Values from experiment

| formula | volume of the unit cell [Å³], measured |
|---|---|
| TaPdTe5 (layered orthorhombic, Cmcm, Z = 4, single crystal, 296.02 K, single-crystal X-ray diffraction) | 764.9 |
| Te2Ru (Pnnm, 6 atoms per cell, diffraction) | 136 |
| In2Au3 (P-3m1, 5 atoms per cell, X-ray diffraction) | 100.9 |
| Cr5S6 (hexagonal, P-31c, Z = 2) | 356.5 |
| AlAs (zinc blende, F-43m, Z = 4) | 180.9 |
| Ba3Pb5 (Cmcm, 32 atoms per cell, structure refinement) | 1148 |
| ZrSiO4 (I41/amd, 24 atoms per cell, single crystal) | 261 |
| Mo6Co7 (D8_5, R-3m, hexagonal axes, 39 atoms per cell) | 502.1 |
| YbMn2Sb2 (P-3m1, 5 atoms per cell, diffraction) | 131.7 |
| K2NiH8C2O10 (P21/c, 46 atoms per cell, 293 K, diffraction) | 467.6 |
| NaHoS2 (R-3m, hexagonal axes, Z = 3, powder, diffraction) | 268.2 |
| CsBrF6 (R-3, hexagonal axes, Z = 3, diffraction) | 419.5 |
| Cs2OsF6 (hexagonal, P-3m1, Z = 1, X-ray powder diffraction) | 169.7 |
| Fe3C (Pnma, 16 atoms per cell, diffraction) | 154.1 |
| KNbO3 (cubic, Pm-3m, 5 atoms per cell) | 65.09 |
| CaSe (rock salt, Fm-3m, 8 atoms per cell) | 207.9 |
| ZnH2O2 (P212121, Z = 4, 5 K, diffraction) | 213 |
| CsNdP4O12 (P21/c, 72 atoms per cell, diffraction) | 1018 |
| Ba5(OsO5)3Cl (apatite, P63cm, 48 atoms per cell) | 809.2 |
| UGa3 (AuCu3-type cubic, Pm-3m, Z = 1, quoted from earlier work) | 77.31 |
| YFe6Ge6 (Cmcm, 52 atoms per cell, 295 K) | 734.3 |
| ZnH8C8N4Cl2 (Ccce, Z = 4, 200 K, diffraction) | 1098 |
| Mg2Ge (Fm-3m, 12 atoms per cell, 295 K, powder X-ray diffraction) | 261.4 |
| PbGeTeO6 (P312, 9 atoms per cell, powder, X-ray diffraction) | 122.2 |
| GdPd2P2 (ThCr2Si2-type tetragonal, I4/mmm, 10 atoms per cell, 300 K, powder XRD) | 164.1 |
| Lu2O3 (I213, Z = 16, diffraction) | 1122 |
| PrB6 (CaB6 type, Pm-3m, 7 atoms per cell, single crystal, X-ray diffraction) | 70.6 |
| RbBrO3 (R3m, hexagonal axes, 15 atoms per cell) | 271.2 |
| Ho3Sc2Ga3O12 (cubic garnet, Ia-3d, Z = 8, 300 K, combined powder XRD and neutron diffraction) | 1942 |
| Mg2OsH6 (K2PtCl6 type, Fm-3m, Z = 4, powder, X-ray and neutron diffraction) | 298.5 |
| H12WC2S4N2 (Pnma, 84 atoms per cell, 170 K, diffraction) | 1053 |
| LuV6Sn6 (P6/mmm, 13 atoms per cell, single crystal, 295 K, single-crystal X-ray diffraction) | 240.4 |